[r²SCAN] LaIr₂GeP [P4/nmm]: V/N = 17.6 Å3/atom
[r2SCAN+rVV10] Li4BaTe3 [P4/mmm]: V/N = 26.1 Å3/atom
[GGA-PBEsol] Ni6AlTe2 [I4mm], +1.5% uniaxial strain along [001]: V/N = 14.1 Å3/atom
[r²SCAN] Li₃Y₂US₆ [C2/m]: V/N = 20.9 Å3/atom
[r²SCAN] Sr2FeAuO6 [R-3] (remark: not the ground state; doubtful): V/N = 12.3 Å3/atom
[r2SCAN+U] Cu2SiF6 [Pa-3]: V/N = 13.2 Å3/atom
[SG4] ZnTe [F-43m], +1.2% uniaxial strain along [110]: V/N = 28.0 Å3/atom; vs measured: unstrained ZnTe (F-43m): volume = 28.22 Å³/atom (diffraction)
[HSE06+D3] GaTe (gallium monotelluride) [R-3m]: V/N = 31.0 Å3/atom; vs measured: GaTe (C2/m): volume = 29.94 Å³/atom (diffraction)
[r²SCAN] Ru2PtNi [Cmmm], +0.8% biaxial strain in the (100) plane: V/N = 13.4 Å3/atom
[r²SCAN] Mg₃Ag₄ [I4/mmm]: V/N = 18.2 Å3/atom
[r2SCAN+rVV10] Tb(HSeO₃)(SeO₃)·2H₂O [P2₁2₁2₁]: V/N = 11.3 Å3/atom
[PET-OMat-S (machine-learned potential)] Fe2Pd9Cu [P4/mmm]: V/N = 14.6 Å3/atom